DFT results

Calculations on hexagonal close-packed rhenium (under an applied pressure of 2 GPa) with PBEsol yield a computed band gap Eg of 0.00 eV. Measurements on Re (P63/mmc) at ambient pressure find a band gap of 0 eV (a metal, no gap).

Calculations on ScAlP2 [No. 115] with PBEsol yield an elastic constant C13 of 63.72 GPa, an elastic constant C33 of 114.9 GPa, an elastic constant C44 of 4.53 GPa, an isotropic Poisson ratio (VRH) of 0.435, a polycrystalline longitudinal sound velocity of 6.028 km/s and a S-wave velocity of the polycrystalline material of 2.047 km/s.

With PBEsol, we obtain for LaIrSi3 [No. 107] an atomic volume of 17.8 Å^3/atom. Experiment gives it a volume of 18.04 Å³/atom (diffraction).

Calculations on LiC [No. 71] with PBEsol (remark: without LO-TO splitting) yield an ω_max(Γ) of 1888 cm-1. As measured, LiC (Immm) has a highest zone-centre phonon of 1872 cm⁻¹ (powder, Raman at room temperature).